First ionization potential
- rhodium (Rh): 7.46 eV
- cobalt (Co): 7.88 eV
- gadolinium (Gd): 6.15 eV
- No: 6.63 eV